First-principles data

Q: What does r²SCAN+rVV10 give for LiBeAl₃NO₂F₁₃ (R3m)?
A: The V/N is 16.3 Å³/atom.

Q: What does r²SCAN give for HfTi2Al5 (I4/mmm)?
A: The V/N is 16.4 Å³/atom.

As measured, Cu5(SeO3)4Cl2 (P21/c) has a volume of 14.88 Å³/atom (293 K, diffraction).
Q: What does r²SCAN+U give for Cu5(SeO3)4Cl2 (P21/c)?
A: The V/N is 15.0 Å³/atom.

In the lab, Ir5Mg2SiB2 (P4/mbm) shows a volume of 12.56 Å³/atom (diffraction).
Q: What does GGA-PBEsol give for Ir₅Mg₂SiB₂ (P4/mbm)?
A: The V/N is 12.5 Å³/atom.

Q: What does SevenNet-l3i5 (machine-learned potential) give for AlPt₂Lu₂ (Immm)?
A: The V/N is 20.2 Å³/atom.

Task: estimate the r²SCAN+rVV10 result for PuTh₂Rb₃Se₆ (C2/m).
Answer: V/N 31.8 Å³/atom

Q: What does r²SCAN give for CrV₂H₆ (Immm) (spin-restricted)?
A: The V/N is 5.9 Å³/atom.

Task: estimate the mBEEF result for Ga2AlAsSb2 (I-4m2) (-3% uniaxial strain along [110]).
Answer: V/N 21.1 Å³/atom

Q: What does SevenNet-0 (machine-learned potential) give for WTi₂ (I4/mmm)?
A: The V/N is 16.1 Å³/atom.

Q: What does r²SCAN give for Ti3RuRh2 (P4/mmm)?
A: The V/N is 14.7 Å³/atom.

Measurements on TbO2 (Fm-3m) find a volume of 11.81 Å³/atom (diffraction).
Q: What does PBE+U give for fluorite TbO₂ (valence configuration includes 4f)?
A: The V/N is 13.1 Å³/atom.

Task: estimate the r²SCAN result for Al₄GaSc₃N₈ (Cm) ((010) biaxial strain, ε = +1%).
Answer: V/N 12.1 Å³/atom

Q: What does BEEF-vdW give for TaNbW2Co8 (P3m1)?
A: The V/N is 12.4 Å³/atom.

Task: estimate the r²SCAN result for Pd₁₉Mn (P4/mmm).
Answer: V/N 14.9 Å³/atom

Task: estimate the r²SCAN+rVV10 result for Sc₃AsO₆ (R3̄).
Answer: V/N 13.1 Å³/atom

Task: estimate the r²SCAN result for Al₅CuFeLa (Imm2).
Answer: V/N 17.3 Å³/atom